{"compound": "Zr3RuAl3Si2", "space_group": "P-62m, hexagonal", "method": "r²SCAN", "hydrostatic bulk modulus [GPa]": 143}
{"compound": "C6H8Cu2I2N2", "space_group": "P-1, triclinic", "method": "r2SCAN+rVV10", "hydrostatic bulk modulus [GPa]": 14.7}
{"compound": "C20H12FeN8Pd", "space_group": "P-1, triclinic", "method": "r2SCAN+rVV10", "hydrostatic bulk modulus [GPa]": 16.6}
{"compound": "YTa3N6", "space_group": "P21/m, monoclinic", "method": "r²SCAN", "hydrostatic bulk modulus [GPa]": 256}
{"compound": "lanthanum niobate (LaNbO4)", "space_group": "Cmc21, orthorhombic", "method": "r²SCAN", "hydrostatic bulk modulus [GPa]": 120, "experiment": "LaNbO4 (C2/c): bulk modulus 111 GPa (high-pressure study to 3.3 GPa)"}
{"compound": "SrSnSe2", "space_group": "Pmc21, orthorhombic", "method": "r2SCAN+rVV10", "hydrostatic bulk modulus [GPa]": 37.8}
{"compound": "HfTiN", "space_group": "P3m1", "method": "r²SCAN", "hydrostatic bulk modulus [GPa]": 174}
{"compound": "Ca2Fe3O8", "space_group": "P-1", "method": "r2SCAN+U", "hydrostatic bulk modulus [GPa]": 122}
{"compound": "Ca2Co6P5", "space_group": "I4/mmm", "method": "r²SCAN", "hydrostatic bulk modulus [GPa]": 100}
{"compound": "CaHfGe2O7", "space_group": "C2, monoclinic", "method": "r²SCAN", "hydrostatic bulk modulus [GPa]": 128}
{"compound": "Sr2RhPt3Ge4", "space_group": "P-4m2, tetragonal", "method": "r²SCAN", "hydrostatic bulk modulus [GPa]": 107}
{"compound": "Y4Mg3Ni", "space_group": "P4/mmm, tetragonal", "method": "r²SCAN", "hydrostatic bulk modulus [GPa]": 48.3}
{"compound": "Ba8CaB6N12", "space_group": "Pm-3m, cubic", "method": "r²SCAN", "hydrostatic bulk modulus [GPa]": 68.7}
{"compound": "Hf2O(AsO4)2", "space_group": "C2/m, monoclinic", "method": "r²SCAN", "hydrostatic bulk modulus [GPa]": 65.5}
{"compound": "Ti2CrCu", "space_group": "P4/mmm", "method": "r²SCAN", "hydrostatic bulk modulus [GPa]": 90.0}
{"compound": "hafnium(IV) fluoride (HfF4)", "space_group": "P21/c, monoclinic", "method": "r²SCAN", "hydrostatic bulk modulus [GPa]": 105}